Calculated properties

| formula | space group | method | remark | result | experimental value |
|---|---|---|---|---|---|
| CsTl(HF2)2 | I422 | DFT-HSE06 | - | calculated smallest valence-to-conduction band separation at the same k-point 7.00 eV; calculated band gap in the presence of spin-orbit coupling 5.97 eV; calculated smallest same-k valence-to-conduction gap with SOC 6.34 eV | - |
| NiCoCrO4 | P4122 | DFT-HSE06 | - | calculated smallest valence-to-conduction band separation at the same k-point 1.71 eV | - |
| Ga4CO4 | Cmc21 | DFT-r2SCAN | - | calculated smallest valence-to-conduction band separation at the same k-point 3.25 eV | - |
| cubic Mg2Si | - | DFT-HSE06 | - | calculated smallest valence-to-conduction band separation at the same k-point 2.54 eV; calculated band gap in the presence of spin-orbit coupling 0.55 eV | smallest direct gap = 2.1 eV (fluorite, Γ15 to Γ1 transition, from optical spectra), band gap = 0.77 eV (extrapolated to 0 K) |
| SrTiNiAs2 | I-4m2 | DFT-HSE06 | - | calculated smallest valence-to-conduction band separation at the same k-point 0.61 eV; calculated band gap in the presence of spin-orbit coupling 0.45 eV; calculated smallest same-k valence-to-conduction gap with SOC 0.58 eV | - |
| Pb5HfO8 | P2/m | DFT-HSE06 | - | calculated smallest valence-to-conduction band separation at the same k-point 2.65 eV | - |
| C30H24Cl2N8O2 | P-1 | r²SCAN+rVV10 | - | calculated smallest valence-to-conduction band separation at the same k-point 2.85 eV | - |
| LiCrBO3 | P-1 | DFT-HSE06 | - | calculated smallest valence-to-conduction band separation at the same k-point 3.72 eV | - |
| K2SnI2Br2 | C2/m | DFT-HSE06 | - | calculated smallest valence-to-conduction band separation at the same k-point 2.94 eV; calculated band gap in the presence of spin-orbit coupling 2.68 eV; calculated smallest same-k valence-to-conduction gap with SOC 2.82 eV | - |
| K3Ca12Bi4Se3Br9 | Pm-3n | DFT-HSE06 | - | calculated smallest valence-to-conduction band separation at the same k-point 2.32 eV | - |
| LaMoN3 | P21/m | DFT-HSE06 | - | calculated smallest valence-to-conduction band separation at the same k-point 2.35 eV; calculated band gap in the presence of spin-orbit coupling 2.33 eV | - |
| C4H6CdO6 | P-1 | DFT-HSE06 | - | calculated smallest valence-to-conduction band separation at the same k-point 4.31 eV; calculated band gap in the presence of spin-orbit coupling 4.31 eV | - |
| CsErMnCl6 | P312 | DFT-HSE06 | 4f levels left out | calculated smallest valence-to-conduction band separation at the same k-point 5.62 eV | - |
| C16H4F8S4 | P21/c | r²SCAN+rVV10 | - | calculated smallest valence-to-conduction band separation at the same k-point 1.39 eV | - |
| LiPbF3 | R3c | DFT-HSE06 | - | calculated smallest valence-to-conduction band separation at the same k-point 5.67 eV; calculated band gap in the presence of spin-orbit coupling 5.30 eV; calculated smallest same-k valence-to-conduction gap with SOC 5.30 eV | - |
| Cu2F5 | C2/c | DFT-HSE06 | - | calculated smallest valence-to-conduction band separation at the same k-point 1.16 eV | - |